Computed values

Task: estimate the HSE06 result for HgAgTlSe3 (Cm).
Answer: calculated band gap 0.00 eV

Task: estimate the AM05 result for the (100) PbFCl-type BaFI surface (11.5 Å film).
Answer: calculated band gap 4.18 eV

As measured, BiSb3Te6 (alloy, R-3m) has a band gap of 0.17 eV (FTIR absorption edge).
Task: estimate the HSE06+D3 result for BiSb3Te6 (R3m).
Answer: calculated band gap 0.27 eV

Task: estimate the r²SCAN+D3(BJ)-ATM result for NbHf2Se2Te4 (P3m1).
Answer: calculated band gap 0.00 eV

Experiment gives unstrained MgSiO3 (enstatite, Pbca) a band gap of 8.8 eV (300 K, normal-incidence specular reflectance).
Q: What does PBEsol give for MgSiO3 post-perovskite (Cmcm) (-1% uniaxial strain along [010])?
A: The calculated band gap is 5.04 eV.

Task: estimate the HSE06 result for SnPdAu (Pmn21) (on the lattice of AuInSn).
Answer: calculated band gap 0.00 eV

Experiment gives PtSe2 (1T, P-3m1) a band gap of 0.62 eV (film, bilayer, scanning tunneling spectroscopy).
Task: estimate the r²SCAN+D3(BJ) result for 1T-PtSe2 (P-3m1) (+1.5% uniaxial strain along [11-20], other dimensions held).
Answer: calculated band gap 0.00 eV

Task: estimate the HSE06 result for AgYBaSe3 (Cmcm).
Answer: calculated band gap 2.15 eV

Experiment gives Sr2YTaO6 (P21/c) an optical gap of 4.7 eV (at room temperature, from the onset of optical absorption).
Q: What does PBEsol give for strontium yttrium tantalate (P21/c)?
A: The calculated band gap is 3.90 eV.

Q: What does HSE06 give for CsLiTiF6 (Pbcn)?
A: The calculated band gap is 7.14 eV.

Q: What does HSE06 give for Ti2TeSe6 (C2/m)?
A: The calculated band gap is 0.41 eV.

Task: estimate the HSE06 result for Na3LiNp2N6 (C2/m).
Answer: calculated band gap 2.06 eV

Task: estimate the PBEsol result for CoIrSc2 (Fm-3m).
Answer: calculated band gap 0.00 eV

Task: estimate the HSE06 result for V2Fe4CdO12 (R3m).
Answer: calculated band gap 3.16 eV

Task: estimate the r2SCAN result for Ga2Zn2Ba3 (C2/m).
Answer: calculated band gap 0.00 eV

Experiment gives Ag3Sn (Pmmn) a band gap of 0 eV (a metal, no gap).
Task: estimate the r2SCAN result for Ag3Sn (P63/mmc).
Answer: calculated band gap 0.00 eV